DFT results

## Al2PAs (R-3m)
N12-SX results
calculated band gap: 1.0 eV

## Ge3AsP2 (C2/m), at 300 kelvin
r2SCAN+rVV10 results
median group velocity of heat-carrying phonons along the direction of highest thermal conductivity: 2.1 km s⁻¹
median lifetime of phonons carrying heat along the best-conducting direction: 38 ps

## Nb2AlC (R3m)
r2SCAN+SOC results
mean density of states in a window of roughly ±0.2 eV centred on EF: 0.367 states/eV per atom
Fermi velocity averaged over the Fermi surface: 5.159 10⁵ m/s

## TlNO2 (P3121)
r2SCAN results
longitudinal e_max: 0.14 C m⁻²
effective d33 along the optimum direction: 6.9 pC/N
largest shear piezoelectric strain coefficient: 14.7 pC/N
magnitude of the piezoelectric charge constant under hydrostatic pressure: 0.0 pC/N
maximum longitudinal piezoelectric voltage coefficient: 40.6 mV m/N
maximum thickness-mode electromechanical coupling coefficient k_t²: 0.3 %

## Ti6CuZn5 (Cmmm)
r2SCAN results
elastic tensor component C44: 112 GPa
elastic tensor component C55: 113 GPa
elastic tensor component C66: 22.8 GPa

## gamma-Sr3WO6
r2SCAN results
remark: signs depend on the cell's orientation
d11 (SHG): 0.92 pm/V
d32 (SHG): -0.36 pm/V
d13 (SHG): -0.28 pm/V
d12 (SHG): 0.19 pm/V
d31 (SHG): -0.12 pm/V
d33 (SHG): 0.06 pm/V

## Ba4NiRh2Zn (P-6m2)
r2SCAN+rVV10 results
Drude plasma frequency: 1.40 eV
rms electron group velocity at EF: 2.73 ×10⁵ m/s
figure of merit ρ0λ: 74.5 ×10⁻¹⁶ Ω m²
minimum plasma energy ħω_p: 0.40 eV
largest principal plasma frequency: 1.69 eV
figure of merit ρλ along the optimal transport axis: 51.5 ×10⁻¹⁶ Ω m²

## CuScW2O8 (P-1)
r2SCAN shifted to the HSE06 gap results
static index of refraction (electronic only): 2.37
high-frequency relative permittivity: 5.60
refractive index n (λ = 589 nm): 2.62
birefringence Δn at long wavelengths: 0.383
optical birefringence at 589 nm: 0.627
lowest photon energy with direct absorption coefficient α_dir ≥ 1 μm⁻¹: 2.31 eV

## Li2Ca2IF5 (P4/nmm)
r2SCAN results
density: 3.54 g/cm^3
energy above the lowest-energy combination of other phases: 37 meV per atom
E_coh: 4.72 eV atom⁻¹

## MnNiRhSn (F-43m)
r2SCAN results
interband contribution to ε2 at 0.5 eV: 14
interband contribution to ε2 at 0.75 eV: 8.6
interband contribution to ε2 at 1 eV: 6.4
interband contribution to ε2 at 1.25 eV: 7.0
interband contribution to ε2 at 1.5 eV: 8.6
interband contribution to ε2 at 2 eV: 12

## MoPt2Ge2Si (Pmc21)
r2SCAN results
total DOS at the Fermi energy calculated with SOC: 0.20 per eV per atom

## ordered Ti0.5Zr0.5S1.5Se0.5 (Cm)
B3PW91 results
calculated band gap: 1.3 eV

## LaSeF(10-10) (P63/mmc)/Sc2O2S(0001) (P63/mmc) heterointerface
r2SCAN+rVV10 with HSE06 band edges results
valence band offset of the film with respect to the substrate: 0.430 eV
conduction band offset of the film with respect to the substrate: -0.365 eV

## CaCrO4 (Cmcm)
r2SCAN results
atomic volume: 14 A^3/atom
experimental value: CaCrO4 (I41/amd): volume 13.89 Å³/atom (diffraction)

## γ-Zr(H2PO4)(PO4)·2H2O, electrons
r2SCAN + SOC results
remark: The electrons are so heavy that they may hop rather than move in bands, which the calculation assumes
Seebeck coefficient at 900 K and a carrier concentration of 1e+18 cm⁻³: -820 μV K⁻¹
Seebeck coefficient at 900 K and a carrier concentration of 1e+19 cm⁻³: -621 μV K⁻¹
Seebeck coefficient at 900 K and a carrier concentration of 1e+20 cm⁻³: -423 μV K⁻¹
Seebeck coefficient at 900 K and a carrier concentration of 1e+21 cm⁻³: -228 μV K⁻¹

## Ca2CrTiO6 (P21/c)
r2SCAN+U results
elastic tensor component C11: 323 GPa
elastic tensor component C12: 137 GPa
elastic tensor component C13: 121 GPa
elastic tensor component C22: 320 GPa
elastic tensor component C23: 110 GPa
elastic tensor component C33: 362 GPa

## Ta2Ga5 (P4/mbm)
r2SCAN results
abs. cross section per particle volume (small sphere in water, 400–700 nm): 12 μm²/μm³
abs. cross section per particle volume (small sphere in water, 700–1350 nm): 4.0 μm²/μm³

## Y5MgS6 (C2/m)
r2SCAN results
Drude plasma frequency: 3.68 eV
rms electron group velocity at EF: 5.53 ×10⁵ m/s
figure of merit ρ0λ: 22.0 ×10⁻¹⁶ Ω m²
minimum plasma energy ħω_p: 3.08 eV
largest principal plasma frequency: 4.29 eV
figure of merit ρλ along the optimal transport axis: 17.3 ×10⁻¹⁶ Ω m²

## ordered Cd0.8Zn0.2S0.8Se0.2 (R3m), +1.2% equibiaxial strain in (0001)
HISS+SOC results
calculated Eg^dir: 2.434 eV

## Mn6Sn2CN (P4/mmm)
r2SCAN results
logarithmic derivative of the magnetic moment with respect to volume: 0.77
K: 98.5 GPa

## wurtzite LiBr (10-10), t_film = 3.6 Å
r2SCAN+rVV10 results
calculated Eg^dir: 6.086 eV
experimental value: bulk LiBr (NaCl structure, Fm-3m): band gap 7.6 eV

## ZnFeGe2O6 (P21/c)
r2SCAN+U results
formation energy from the elements: -1.8 eV atom⁻¹

## ZrTiWMn3 (P63mc)
r2SCAN results
bulk elastic modulus: 121 GPa

## Y2MgCo9 (R3m)
r2SCAN results
logarithmic derivative of the magnetic moment with respect to volume: 0.69
K: 125 GPa

## CdBeO2 (I-42d)
r2SCAN results
calculated direct band gap: 2.01 eV

## PdPt4Ag (P4/mmm)
r2SCAN results
Fermi-level density of states: 1.32 per eV per atom

## Hg2Sb2O7 pyrochlore, at 300 kelvin
r2SCAN results
heat-carrier mean free path (median): 65 nm
median group velocity of heat-carrying phonons: 2.5 km s⁻¹
median phonon lifetime (heat-carrying modes): 35 ps

## C8H12N2O8Zn (P21/c)
r2SCAN+rVV10 results
N-site Vzz: -8.22 ×10²¹ V/m²
η of the EFG at N: 0.45
N quadrupolar coupling constant CQ (absolute value): 4.06 MHz
N NQR frequency ν_NQR (highest line): 3.51 MHz
Zn-site Vzz: 0.60 ×10²¹ V/m²
η of the EFG at Zn: 0.61

## BaAg2TeSe4 (I222)
HSE06 results
calculated band gap: 0.2 eV

## HfZrTi2Te8 (P21/m), 2 + 2 superlattice
OFR2 results
remark: doubtful: the k-mesh, or the interpolation on it, may be too coarse
mean density of states in a window of roughly ±0.4 eV centred on EF: 0.421 states/eV per atom

## ordered Hg0.5Cd0.5Se0.5S0.5 (R3m), Vac_S center
r2SCAN+rVV10 with HSE06 band edges results
remark: further charges may be stable
transition level (0/2+) above Ev: 0.29 eV
transition level (0/2+) below Ec: 0.40 eV

## C7H14CdN2O11P2 (P-1)
r2SCAN + SOC results
spin-splitting energy ΔE (VB): 0.00 meV
valence-band spin-splitting coefficient α: 0.00 eV Å
spin splitting of the conduction band: 0.00 meV
conduction band spin splitting parameter αc: 0.00 eV Å